First-principles data

compound & space group & system & experiment & method & remark & result \\
\hline
I4/mcm Mo5Si3(100) on 4H SiC(10-10) & - & - & - & r2SCAN+rVV10 & this method failed a lab check: work of separation & work of separation 3.48 J/m² \\
rhombohedral Al3O7P & R3m & - & - & r2SCAN & - & highest polar longitudinal frequency 1275 cm-1 \\
3C-SiC & F-43m & Al_C & - & HSE06 & further charges may be stable & zero phonon line (hole capture at charge -1) 1.83 eV; relaxation energy (hole capture at charge -1) 0.35 eV; mean phonon energy (hole capture at charge -1) 77 meV; lower bound on the Huang Rhys factor (hole capture at charge -1) 4.6; classical barrier to nonradiative capture (hole capture at charge -1) 1.53 eV; emission peak if radiative (hole capture at charge -1) 1.47 eV \\
rhombohedral Mn4TiHf & R3m & - & - & r2SCAN & - & density 8.29 g/cm³ \\
rhombohedral AlPmH6 & R-3m & - & - & r2SCAN & - & energy of formation -0.38 eV per atom \\
o-SiP2 & Pnma & at 300 K & - & r2SCAN+rVV10 & - & frequency below which heat is carried in 100 nm grains (50%) 113 cm-1; frequency below which heat is carried in 100 nm grains (90%) 209 cm-1 \\
orthorhombic AlAg2 & Cmcm & - & - & PBEsol & - & electron-phonon coupling constant λ 0.305; electrons' mean free path at 300 K 16.42 nm \\
SrLaGaO4 & I4mm & - & - & r2SCAN & - & strongest infrared line 259 cm-1; strongest infrared line's intensity 2003 km/mol; total infrared intensity 5614 km/mol; highest polar longitudinal frequency 697 cm-1 \\
orthorhombic AlZnSc & Immm & - & - & r2SCAN & - & theoretical band gap 0.00 eV \\
ScMgSb & P4/nmm & - & - & r2SCAN & - & interband ε2 (0.5 eV) 8.9; interband ε2 (0.75 eV) 8.5; interband ε2 (1 eV) 5.5; interband ε2 (1.25 eV) 6.8; interband ε2 (1.5 eV) 7.1; interband ε2 (2 eV) 12 \\
Rb2WClI5 & I4mm & - & - & r2SCAN & - & volume 39.6 Å³ per atom \\
monoclinic C8H20Cl4N2Pb & P21/c & - & - & r2SCAN+rVV10 & - & field gradient Vzz (N) 1.49 ×10²¹ V/m²; field gradient's asymmetry (N) 0.42; quadrupole coupling size (N) 0.734 MHz; highest NQR line (N) 0.628 MHz; field gradient Vzz (Pb) -10.7 ×10²¹ V/m²; field gradient's asymmetry (Pb) 0.11 \\
tetragonal ErPO4 & I41/amd & O_i, in the growth that favours it most & - & r2SCAN with HSE06 band edges & - & formation energy with Fermi level in mid gap 3.32 eV \\
rhombohedral HgMgTe2 & R3m & - & - & r2SCAN+rVV10 & - & field gradient Vzz (Mg) 0.188 ×10²¹ V/m²; field gradient's asymmetry (Mg) 0.00; quadrupole coupling size (Mg) 0.904 MHz; highest NQR line (Mg) 0.271 MHz \\
chalcopyrite-type SnZnSb2 & - & - & - & r2SCAN+SOC & The undoped crystal's own electrons and holes change the coefficient by 10 μV/K or more up to 10¹⁸ per cm³ at 300 K, up to 10¹⁹ at 600 K and up to 10²⁰ at 900 K, and the second set's often at heavier doping and lower temperature too. Those values, of which some even have their sign reversed, hang on the gap, and on giving electrons and holes the same relaxation time. r2SCAN usually makes a gap too narrow & undoped Seebeck coefficient (300 K) -112 μV/K; undoped Seebeck coefficient (600 K) -121 μV/K; undoped Seebeck coefficient (900 K) -108 μV/K \\
La2NiRh4Sb3 & P-4m2 & - & - & r2SCAN+SOC & - & orbital moments (spins along c, Ni) 0.079 μB; orbital moments (spins along a, Ni) 0.091 μB \\
BaRu2B2 & I4/mmm & - & - & r2SCAN & - & quadrupole coupling size (Ru) 186 MHz; highest NQR line (Ru) 55.8 MHz; field gradient Vzz (B) 1.72 ×10²¹ V/m²; field gradient's asymmetry (B) 0.00; quadrupole coupling size (B) 1.69 MHz; highest NQR line (B) 0.843 MHz \\
LaAlBr & R-3m & - & - & r2SCAN+rVV10 & - & volume 30.2 Å³ per atom \\
orthorhombic CdSb2 & Pna21 & - & - & r2SCAN and r2SCAN+rVV10 & signs depend on the cell's orientation & ions' part of the Pockels coefficient (r42) 0.66 pm/V; ions' part of the Pockels coefficient (r13) -0.16 pm/V; ions' part of the Pockels coefficient (r51) -0.28 pm/V; ions' part of the Pockels coefficient (r33) -0.12 pm/V; ions' part of the Pockels coefficient (r23) -0.43 pm/V \\
tetragonal PdPtCo2 & P4/mmm & spins ferromagnetic & - & HSE06 & - & density of states within about 0.4 eV of the Fermi level 0.432 states/eV per atom; spin polarisation near the Fermi level -50.75 %; largest spin moment on one atom 2.384 μB \\
C15H13Br2ClN2O3 & P-1 & - & - & r2SCAN+rVV10 shifted to the HSE06 gap & - & refractive index at long wavelengths 1.87; electronic permittivity 3.49; refractive index at 589 nm 1.96; birefringence at long wavelengths 0.548; birefringence at 589 nm 0.686; Abbe number 10 \\
hexagonal AgYGe & P-62m & - & - & r2SCAN & - & electrons per atom (filled shells, Y 4d) 2.1; band centre from the Fermi level (filled shells, Y 4d) -2.61 eV; electrons per atom (filled shells, Ag 4d) 9.7; band centre from the Fermi level (filled shells, Ag 4d) -5.33 eV; electrons per atom (filled shells, Ge 4s) 1.4; band centre from the Fermi level (filled shells, Ge 4s) -8.90 eV \\
Ag2MgMnO4 & P2/m & - & - & r2SCAN+U & - & volume 11.8 Å³ per atom \\
rhombohedral CaSnS3O12 & R3c & - & - & r2SCAN & - & static permittivity 6.0 \\
orthorhombic Be4W3B4 & Immm & - & - & r2SCAN & - & shear modulus 193 GPa; Young's modulus 466 GPa \\
triclinic C16H11MnN4O3 & P-1 & - & - & r2SCAN+rVV10 & - & field gradient Vzz (Mn) 7.48 ×10²¹ V/m²; field gradient's asymmetry (Mn) 0.06; quadrupole coupling size (Mn) 59.7 MHz; highest NQR line (Mn) 17.9 MHz \\
monoclinic Nb2Cd2S7 & C2/m & - & - & MS1 & - & hole mass (harmonic mean over directions) 1.194 m_e \\
cubic ZnLa3N & Pm-3m & - & - & r2SCAN+rVV10 & - & permittivity at 633 nm (ε1) -7.8; permittivity at 633 nm (ε2) 18 \\
ScAlF6 & R-3 & - & - & r2SCAN & - & density 2.98 g/cm³; energy above competing phases -5 meV/atom; cohesive energy 5.66 eV/atom \\
cubic Sn3Ca & Pm-3m & - & volume = 26.49 Å³/atom (diffraction) & PBEsol & - & volume 25.8 Å³ per atom \\
orthorhombic ZnCa2Si3 & Fmmm & (001) slab, a half-occupied layer of Ca termination above ZnSi & - & r2SCAN & - & work function 3.01 eV \\
ZrBr & R-3m & - & - & r2SCAN+rVV10 & - & sunlight absorbed by an opaque piece 65 %; daylight through a 10 nm film 43 %; width of hyperbolic range 0.00 eV; mean interband ε2 from 800 to 2500 nm 6.3 \\